First-principles data

According to r2SCAN meta-GGA, rhombohedral BiYSc6O12 (space group #148) has a mean atomic volume of 13.0 Å3/atom.
At the r²SCAN+rVV10 level, monoclinic Cd2CaRb2Te4 (space group #12) shows a mean atomic volume of 35.6 Å3/atom.
According to DFT (PBEsol), orthorhombic Mn2PbN3 (space group #63) has a mean atomic volume of 13.4 Å3/atom.
According to r2SCAN meta-GGA, hexagonal MoBe4O7 (space group #186) has a mean atomic volume of 9.1 Å3/atom.
At the r2SCAN meta-GGA level, AgZn2 (space group Cmcm) shows a mean atomic volume of 15.1 Å3/atom.
As measured, Sn2Rh (I4/mcm) has a volume of 19.25 Å³/atom (diffraction). At the DFT (PBEsol) level, orthorhombic Sn2Rh (space group #64) shows a mean atomic volume of 20.2 Å3/atom.
According to r2SCAN meta-GGA, hexagonal CmHPo (space group #187) has a mean atomic volume of 22.0 Å3/atom.
At the r2SCAN meta-GGA level, orthorhombic RuSeS (space group #31) shows a mean atomic volume of 16.9 Å3/atom.
At the r²SCAN+rVV10 level, monoclinic Re3IBr8 (space group #8) shows a mean atomic volume of 30.9 Å3/atom.
At the PET-MAD-S 1.6 (machine-learned potential) level, monoclinic Al3GaN3P (space group #8) shows a mean atomic volume of 12.8 Å3/atom.
At the r2SCAN meta-GGA level, monoclinic CdSnGeZnSe4 (space group #6) shows a mean atomic volume of 26.7 Å3/atom.
At the r2SCAN meta-GGA level, orthorhombic Ni3AsSe (space group #26) shows a mean atomic volume of 14.8 Å3/atom.
According to r²SCAN+rVV10, La4SbTe3 (space group I4/mmm) has a mean atomic volume of 34.0 Å3/atom.
According to r2SCAN meta-GGA, trigonal Mo2HfO8 (space group #164) has a mean atomic volume of 16.6 Å3/atom.
In experiments on ZrTe (Pnma), the volume is 24.20 Å³/atom (293 K, diffraction). At the PET-MAD-S 1.6 (machine-learned potential) level, MnP-type ZrTe (space group #62) shows a mean atomic volume of 24.9 Å3/atom.
At the r²SCAN+rVV10 level, monoclinic Ni2Co3Mo5 (space group #8) (at 10 GPa) shows a mean atomic volume of 12.3 Å3/atom.